{"compound": "ordered PbS0.75Te0.25", "space_group": "Amm2, No. 38", "method": "PBEsol0", "computed Eg^dir [eV]": 1.546}
{"compound": "tetragonal Ru2Si3", "space_group": "P-4c2", "method": "PBEsol", "computed Eg^dir [eV]": 0.368, "measured": "band gap = 0.44 eV (high-temperature, thermal gap)"}
{"compound": "BiTeS2", "space_group": "C2, No. 5", "method": "evGW@r2SCAN", "computed Eg^dir [eV]": 1.289}
{"compound": "CuAgSi4As6", "space_group": "Cm, No. 8", "system": "lattice parameters set to CuAgSi4P6 values", "method": "HSE06", "remark": "doubtful: a control may not isolate what it is meant to, or may not be quite as described", "computed Eg^dir [eV]": 0.766}
{"compound": "tungsten(IV) selenide (WSe2)", "space_group": "P-6m2, No. 187", "method": "GW (G0W0@PBEsol)", "computed Eg^dir [eV]": 2.170, "measured": "WSe2 (P63/mmc): smallest direct gap = 1.62 eV (300 K, piezoreflectance)"}
{"compound": "ordered Sn0.5Si0.5N", "space_group": "Ima2, No. 46", "system": "under an applied pressure of 5 GPa", "method": "HSE06", "computed Eg^dir [eV]": 2.053}
{"compound": "NbSbP2O10", "space_group": "P4mm, No. 99", "system": "biaxially strained by +1.6% in the (001) plane", "method": "HISS+SOC", "computed Eg^dir [eV]": 4.001}
{"compound": "ordered In0.4Ga0.2Al0.4N", "space_group": "I-4m2, No. 119", "method": "HISS", "computed Eg^dir [eV]": 2.916}
{"compound": "ordered As2Se1.5Te1.5", "space_group": "Cm, No. 8", "system": "(100) in-plane biaxial strain of -3%, no out-of-plane cell relaxation", "method": "GW (G0W0@r2SCAN)", "computed Eg^dir [eV]": 0.647}
{"compound": "silver diphosphide (AgP2)", "space_group": "P21/c, No. 14", "method": "GW (G0W0@r2SCAN)", "computed Eg^dir [eV]": 1.154}
{"compound": "AlN", "space_group": "F-43m", "system": "at 16 GPa", "method": "PBEsol", "computed Eg^dir [eV]": 4.647, "measured": "AlN (F-43m): smallest direct gap = 5.93 eV (film, spectroscopic ellipsometry)"}
{"compound": "In3Al4Sb7", "space_group": "R3m, No. 160", "method": "PBEsol", "computed Eg^dir [eV]": 0.503}
{"compound": "K2RhO2F", "space_group": "P-3m1, No. 164", "method": "HSE06", "computed Eg^dir [eV]": 3.716}
{"compound": "RbNaGe2H6", "space_group": "Pm", "method": "TASK", "computed Eg^dir [eV]": 4.130}
{"compound": "Zn2Cd4Se3Te3", "space_group": "Cm", "method": "HSE06", "computed Eg^dir [eV]": 1.405, "hole effective mass (harmonic mean over directions) [m₀]": 0.246}
{"compound": "RbAgGaF5", "space_group": "Pmmm, No. 47", "method": "DD-RSH-CAM", "computed Eg^dir [eV]": 9.375}
{"compound": "6H-carborundum", "space_group": "P63mc, No. 186", "system": "(0001) in-plane biaxial strain of +2.4%, no out-of-plane cell relaxation", "method": "GW (G0W0@HSE06)", "computed Eg^dir [eV]": 4.391, "measured": "unstrained SiC (cubic, F-43m): smallest direct gap = 6.0 eV (300 K)"}
{"compound": "NaLiRaSnS4", "space_group": "I-4", "method": "HSE06", "computed Eg^dir [eV]": 3.782, "optical transition energy (median) [eV]": 7.417}
{"compound": "VRuAs", "space_group": "F-43m, No. 216", "method": "M08-HX", "computed Eg^dir [eV]": 4.241}
{"compound": "yttrium sesquioxide (Y2O3)", "space_group": "Pbcn, No. 60", "method": "optB88-vdW", "computed Eg^dir [eV]": 4.370, "measured": "Y2O3 (Ia-3): band gap = 5.6 eV (approximate value)"}
{"compound": "B1 strontium monoxide", "system": "biaxially strained by +2.4% in the (110) plane", "method": "MS2", "computed Eg^dir [eV]": 3.668, "measured": "unstrained SrO (NaCl type, Fm-3m): smallest direct gap = 5.79 eV (single crystal, 2 K, direct gap at X point)"}
{"compound": "LiInSSe", "space_group": "I212121, No. 24", "system": "+1.5% [100] uniaxial strain", "method": "LMBJ", "computed Eg^dir [eV]": 3.047}
{"compound": "gamma-gallium monoselenide", "method": "TPSSh", "computed Eg^dir [eV]": 1.710, "measured": "band gap = 2.01 eV (295 K, photoluminescence peak)"}
{"compound": "Sr2CdO3", "space_group": "I4/mmm", "system": "at 4 GPa", "method": "B3PW91", "computed Eg^dir [eV]": 3.716}
{"compound": "InBiTe2", "space_group": "R3m, No. 160", "method": "LDA", "computed Eg^dir [eV]": 0.517}
{"compound": "lead metastannate (PbSnO3)", "space_group": "R-3, No. 148", "system": "lattice parameters set to CaSnO3 values", "method": "GLLB-SC", "computed Eg^dir [eV]": 3.748, "measured": "unstrained PbSnO3 (Fd-3m): band gap = 2.8 eV (powder, UV-vis diffuse reflectance)"}
{"compound": "C16H24Cl2N2O4", "space_group": "P-1", "method": "vdW-DF2", "computed Eg^dir [eV]": 1.617}
{"compound": "ordered CuIn0.5Ga0.5Te2", "space_group": "I-42m, No. 121", "system": "biaxially strained by +0.5% in the (001) plane", "method": "HSE06", "computed Eg^dir [eV]": 0.793, "strain energy Es [meV per atom]": 0.306, "average in-plane stress (tensile positive) [GPa]": 0.331, "measured": "CuIn0.5Ga0.5Te2 (alloy, I-42d): band gap = 1.27 eV (film, optical absorption)"}
{"compound": "ordered PbHgS0.5Se1.5", "space_group": "P3m1, No. 156", "method": "GLLB-SC", "computed Eg^dir [eV]": 0.973}
{"compound": "Mg2GeO4", "space_group": "Fd-3m", "method": "PBE0", "computed Eg^dir [eV]": 5.881, "measured": "Mg2GeO4 (spinel, Fd-3m): optical gap = 5.1 eV (film, spectroscopic ellipsometry)"}
{"compound": "Ga2PbBr6", "space_group": "R3", "system": "-4.5% biaxial strain in the (0001) plane", "method": "HSE06+D3", "computed Eg^dir [eV]": 3.691, "strain energy Es [meV per atom]": 11.54, "average in-plane stress (tensile positive) [GPa]": -1.230}
{"compound": "PbZn3S4", "space_group": "P-43m, No. 215", "method": "evGW0@PBEsol", "computed Eg^dir [eV]": 2.698}